According to r2SCAN meta-GGA, the scandium boride ScB4 [#127] has a plasma energy (a) of 2.8 eV and a plasma energy (c) of 4.2 eV.
At the HSE06 + spin-orbit coupling level, electron transport in cesium mercury oxide Cs2HgO2 [#139] shows a highest power factor over relaxation time (300 K) of 22 ×10¹⁰ W/(m K² s), a highest power factor over relaxation time (600 K) of 54 ×10¹⁰ W/(m K² s) and a highest power factor over relaxation time (900 K) of 73 ×10¹⁰ W/(m K² s).
According to HSE06 hybrid DFT, Zr6PdIn intermetallic [#200] has a calculated band gap of 0.00 eV.
At the r2SCAN meta-GGA level, Er2Si2O7 [P21/c] (at 300 K) shows a frequency below which heat is carried in 100 nm grains (50%) of 75 cm-1 and a frequency below which heat is carried in 100 nm grains (90%) of 236 cm-1.
At the r2SCAN meta-GGA level, TiBa2OF6 [#9] (remark: signs depend on the cell's orientation) shows a piezoelectric stress coefficient (e11) of -0.02 C/m², a piezoelectric stress coefficient (e12) of 0.00 C/m², a piezoelectric stress coefficient (e13) of -0.42 C/m², a piezoelectric stress coefficient (e15) of 0.25 C/m², a piezoelectric stress coefficient (e24) of -0.07 C/m² and a piezoelectric stress coefficient (e26) of 0.02 C/m².
At the r2SCAN meta-GGA level, YbMgGa4 intermetallic [#187] shows an absorption of a small sphere in water (400 to 700 nm) of 7.2 μm²/μm³ and an absorption of a small sphere in water (700 to 1350 nm) of 3.3 μm²/μm³.
According to HSE06+D3(BJ), PtSn3S6Se2 [#156] (+2.4% axial strain along [11-20] at fixed cross-section) has a calculated smallest direct gap of 1.998 eV.
At the r2SCAN meta-GGA level, La3Zn3Si [Imm2] shows a nearest neighbours (Zn–Si) of 2.48 Å, a nearest neighbours (Zn–Zn) of 2.54 Å, a nearest neighbours (La–Zn) of 3.18 Å and a nearest neighbours (La–Si) of 3.22 Å.
According to HISS, MnCo3Ga4 intermetallic [#123] (remark: doubtful) has a lowest optical phonon at the zone centre (negative if imaginary) of -103.5 cm⁻¹.
According to r2SCAN meta-GGA, LaMg2Zn2In2 [R-3m] has a field gradient Vzz (In) of 1.59 ×10²¹ V/m², a field gradient's asymmetry (In) of 0.00, a quadrupole coupling size (In) of 29.7 MHz and a highest NQR line (In) of 4.95 MHz.
At the r2SCAN meta-GGA level, LaIr3B2 [P6/mmm] shows a plasma energy of 4.0 eV, a root mean square Fermi speed of 0.52 ×10⁶ m/s, a states of both spins at Fermi level of 0.30 per eV per atom, an electron phonon coupling lambda of 0.86, a transport electron phonon coupling of 0.97 and a phonon energy below which half of the transport coupling lies of 7.3 meV.
According to r2SCAN shifted to the HSE06 gap + spin-orbit coupling, the bismuth telluride Bi2Te3 [#160] has a refractive index at 589 nm (across c) of 4.10 and a refractive index at 589 nm (along c) of 5.17. Experiment gives Bi2Te3 (R-3m) a refractive index of 9.2 (single crystal, at 11000 nm, 118 K, infrared). Experiment gives Bi2Te3 (phase not stated) a refractive index of 9.2 (single crystal, in the basal plane, over 8-14 um wavelength).
At the r2SCAN meta-GGA level, the lanthanum scandium silicide LaScSi [#129] shows a colour CIELAB (L*) of 76, a colour CIELAB (a*) of -2, a colour CIELAB (b*) of 1 and a colour CIELAB (C*) of 2.
At the r2SCAN meta-GGA level, ScNi2In intermetallic [#194] shows a mean Bader basin volume (Sc) of 10.9 Å³, a mean Bader basin volume (Ni) of 15.7 Å³ and a mean Bader basin volume (In) of 19.9 Å³.
At the GGA-PBEsol level, CdHgZnTe3 [P3m1] shows a density of 6.544 g/cm³, a mean distance to the nearest neighbour of 2.724 Å, a lattice constant a of 4.494 Å, a lattice constant c of 11.04 Å and a mean distance from the Te site to its 4 nearest neighbours of 2.757 Å.
At the r2SCAN meta-GGA level, CaAgAu [Imm2] shows a field gradient Vzz (Ag) of 7.68 ×10²¹ V/m² and a field gradient's asymmetry (Ag) of 0.24.
At the r2SCAN meta-GGA level, the hafnium cobalt boride Hf2CoB2 [#65] shows a reflectance (450 nm) of 46 %, a reflectance (550 nm) of 42 %, a reflectance (633 nm) of 41 % and a reflectance (650 nm) of 41 %.
At the r2SCAN meta-GGA level, Sc4PdCu2Zn intermetallic [#166] shows a shear modulus of 44.8 GPa, a Young's modulus of 116 GPa, a Poisson ratio of 0.30, a density of 5.65 g/cm³, a hydrostatic bulk modulus of 97.3 GPa and a universal anisotropy index of 0.30.
At the PBEsol+DMFT level, the chromium iron telluride CrFe3Te4 [#215] (-3% biaxial (001) strain at constant perpendicular cell length) shows a largest lasting moment of a d shell in the paramagnet of 1.843 μB, a largest instantaneous moment of a d shell of 2.621 μB and a mass enhancement of the quasiparticles of 4.170.
At the r2SCAN meta-GGA level, Sr3PbHf4Ge4O20 [C2] shows a net magnetic moment of 0.00 μB/atom.
According to HSE06 + spin-orbit coupling, Al0.1875Ga0.8125N/In0.1875Al0.6875Ga0.125N on Al0.1875Ga0.8125N(0001) has an electron barrier from the first layer into the second of 0.00760 eV, a calculated first layer's gap of 3.60 eV and a calculated second layer's gap of 3.80 eV.
According to r2SCAN meta-GGA, Y5Ni2Pd intermetallic [#140] has an electrons outside the atoms per formula unit of 0.05.
According to r2SCAN+rVV10, BaSnS3 [Pnma] has a vibrational free energy (50 K) of 33 meV/atom, a vibrational free energy (100 K) of 29 meV/atom, a vibrational free energy (200 K) of 10 meV/atom, a vibrational free energy (298 K) of -19 meV/atom, a vibrational free energy (600 K) of -151 meV/atom and a vibrational free energy (1000 K) of -385 meV/atom.
At the r2SCAN + spin-orbit coupling level, electron transport in gallium vanadium oxide GaVO4 [#12] shows a Seebeck coefficient at 600 K (doping 1e+18 per cm³) of -839 μV/K, a Seebeck coefficient at 600 K (doping 1e+19 per cm³) of -641 μV/K, a Seebeck coefficient at 600 K (doping 1e+20 per cm³) of -442 μV/K and a Seebeck coefficient at 600 K (doping 1e+21 per cm³) of -243 μV/K.